1. double perovskite Y2CoRuO6: HSE06 calculated least direct gap 1.94 eV
2. K3PbMn2Cl9 (P-3m1): HSE06 calculated least direct gap 4.65 eV, calculated band gap with spin-orbit coupling 3.93 eV
3. CaSn5Te6 (C2/m): HSE06 calculated least direct gap 0.64 eV, calculated band gap with spin-orbit coupling 0.47 eV, calculated least direct gap with spin-orbit coupling 0.47 eV
4. K6TlF12 (R-3): HSE06 calculated least direct gap 3.15 eV, calculated band gap with spin-orbit coupling 3.10 eV
5. Tl2TcF7 (C2/c): r²SCAN calculated least direct gap 2.10 eV, calculated band gap with spin-orbit coupling 2.05 eV
6. ThOSe (thorium oxyselenide) (P4/nmm): HSE06 calculated least direct gap 1.61 eV, calculated band gap with spin-orbit coupling 1.36 eV, calculated least direct gap with spin-orbit coupling 1.36 eV; vs lab value: band gap 1.65 eV (single crystal, single-crystal optical absorption)
7. Cs2S2 (dicesium disulfide) (Immm): HSE06 calculated least direct gap 2.95 eV, calculated band gap with spin-orbit coupling 2.70 eV
8. SiPS (Pbam): HSE06 calculated least direct gap 2.07 eV
9. NpTiI6 (P-31m): HSE06 calculated least direct gap 2.22 eV
10. MnPtS4 (C2/m): HSE06 calculated least direct gap 1.05 eV, calculated band gap with spin-orbit coupling 0.97 eV
11. GaAlSb2 (R3m): HSE06 calculated least direct gap 1.05 eV, calculated band gap with spin-orbit coupling 0.82 eV
12. Cu2S (cuprous sulfide) (R-3m): HSE06 calculated least direct gap 2.02 eV, calculated band gap with spin-orbit coupling 1.92 eV; vs lab value: Cu2S (phase not stated): band gap 1.2 eV; Cu2S (γ): smallest direct gap 1.83 eV (film, 300 K, transmission and reflection)